First-principles data

Q: What does r²SCAN give for BNb₂Sc₃Sn₃ (space group P6₃/mcm)?
A: The mass density is 6.56 g/cm3, the E_coh per atom is 5.07 eV/atom and the DOS at EF is 0.643 per eV per atom.

Task: estimate the r²SCAN result for ThW2O8 (space group I-4).
Answer: volume per atom 14.6 Å^3/atom

Q: What does r²SCAN give for HfN₂Zr (space group R3̄m)?
A: The heat of formation is -1.94 eV/atom.

Task: estimate the r²SCAN result for Sb₂TcZr₆ (space group P6̄2m).
Answer: volume per atom 21.8 Å^3/atom

Task: estimate the r2SCAN+D4 result for MoS2 (space group P63/mmc).
Answer: volume per atom 19.8 Å^3/atom
In the lab, it shows a volume of 17.73 Å³/atom (diffraction).

Q: What does r2SCAN+U give for Ba2TiReO6 (space group P4/mmm)?
A: The volume per atom is 12.9 Å^3/atom.

Task: estimate the PBE result for AlAu₃Ca₂ (space group P6₃/mmc).
Answer: mass density 9.11 g/cm3, energy above the lowest-energy combination of other phases 58 meV atom⁻¹, E_coh per atom 3.40 eV/atom and DOS at EF 0.44 per eV per atom

Task: estimate the PBEsol result for B1 lanthanum monoselenide ((001)-plane biaxial strain: +0.5%).
Answer: lowest optical-branch frequency at the BZ center (negative for an imaginary mode) 182.6 cm⁻¹

Q: What does r2SCAN+rVV10 give for Al₃AsO₆ (space group P2₁/m)?
A: The calculated Eg (direct) is 4.38 eV.

Q: What does r2SCAN+SOC give for tetragonal BaTiO3 (space group P4mm) (+1% biaxial strain in the (100) plane, other dimensions held)?
A: The strain energy per atom is 2.288 meV atom⁻¹ and the mean in-plane stress σ∥ (positive = tensile) is 2.745 GPa.

Q: What does r²SCAN give for antifluorite disodium telluride?
A: The calculated E_gap is 2.67 eV.

Task: estimate the r2SCAN+rVV10 result for MgPuO₂(OH)₄·2H₂O (space group P1̄).
Answer: mass density 4.26 g/cm3, energy above the lowest-energy combination of other phases 9 meV atom⁻¹ and E_coh per atom 4.27 eV/atom